Computed values

At the r2SCAN+U level, Ni2SbO3 [P-1] shows a bulk modulus of 93 GPa.

At the r2SCAN+U+rVV10 level, triclinic MnC4H4O4·4H2O [P-1, #2] shows a bulk modulus of 36 GPa.

According to DFT-r2SCAN, hexagonal Gd4Ge3NiO13 [P6_3, #173] has a bulk modulus of 133 GPa.

According to DFT-r2SCAN, monoclinic Ag2CoCr2S6 [C2/m, #12] has a bulk modulus of 62 GPa.

According to DFT-r2SCAN, HfTaCu2Ge4 [P4mm] has a bulk modulus of 146 GPa.

According to DFT-r2SCAN, tetragonal Ni2SbSc5 [I4/mcm, #140] has a bulk modulus of 80 GPa.

According to DFT-r2SCAN, cubic PdV7 [Im-3m, #229] has a bulk modulus of 205 GPa.

According to DFT-r2SCAN, ScNbNi6 [Pmm2] has a bulk modulus of 190 GPa.

At the LAK level, wolframite-type indium orthoniobate shows a bulk modulus of 175 GPa. In experiments on InNbO4 (P2/c), the bulk modulus is 179 GPa (powder, synchrotron X-ray diffraction under pressure).

At the r2SCAN+rVV10 level, triclinic C3H10CaCl2N2O4 [P-1, #2] shows a bulk modulus of 21 GPa.

At the DFT-r2SCAN level, BeAlAsTe [Pmm2] shows a bulk modulus of 65 GPa.

According to r2SCAN+U, CuNi4O5 [C2/m] has a bulk modulus of 206 GPa.

At the r2SCAN+rVV10 level, monoclinic silver(I) selenite [P2_1/c, #14] shows a bulk modulus of 58 GPa.

According to DFT-r2SCAN, tetragonal Nb2Ta5Ti [I4/mmm, #139] has a bulk modulus of 184 GPa.

At the DFT-r2SCAN level, AgNb2O6 [Pbcn] shows a bulk modulus of 126 GPa.

According to DFT-r2SCAN, cubic NbRhRuZn [F-43m, #216] has a bulk modulus of 235 GPa.

At the DFT-r2SCAN level, rhombohedral Ba3Ir2O9 [R-3c, #167] shows a bulk modulus of 79 GPa.

At the DFT-HSE06 level, TiRu2CN2 [P-3m1] shows a bulk modulus of 265 GPa.

According to DFT-r2SCAN, monoclinic Cs2O6PtTl2 [C2/m, #12] has a bulk modulus of 72 GPa.

According to r2SCAN+rVV10, monoclinic BaO2Rb2 [P2_1/c, #14] has a bulk modulus of 25 GPa.

According to DFT-r2SCAN, LaNi3Si2 [P63/mmc] has a bulk modulus of 135 GPa.

At the DFT-r2SCAN level, tetragonal AlPd3 [I4/mcm, #140] shows a bulk modulus of 175 GPa.

At the MACE-MPA-0 (machine-learned potential) level, tetragonal CaSn2Y [P4/mmm, #123] shows a bulk modulus of 46 GPa.

At the optB88-vdW level, cubic barium metastannate shows a bulk modulus of 125 GPa. In experiments on BaSnO3 (Pm-3m), the bulk modulus is 146 GPa (cubic, ceramic).

According to r2SCAN+rVV10, orthorhombic AgCsNpS3 [Cmcm, #63] has a bulk modulus of 36 GPa.

At the DFT-r2SCAN level, YZrNi2P2 [P63/mmc] shows a bulk modulus of 155 GPa.

According to DFT-r2SCAN, tetragonal BaGePRh2 [I4mm, #107] has a bulk modulus of 84 GPa.

According to DFT-r2SCAN, tetragonal Ca5SbSi2 [I4/mcm, #140] has a bulk modulus of 44 GPa.

According to DFT-r2SCAN, cubic AsPa [Fm-3m, #225] has a bulk modulus of 123 GPa.

At the DFT-r2SCAN level, tetragonal Ir2Si2Y [P4/nmm, #129] shows a bulk modulus of 194 GPa.

According to DFT-r2SCAN, orthorhombic Al2CdP4Si [Cmc2_1, #36] has a bulk modulus of 86 GPa.

According to r2SCAN+rVV10, orthorhombic As5Ba2In5 [Pnma, #62] has a bulk modulus of 47 GPa.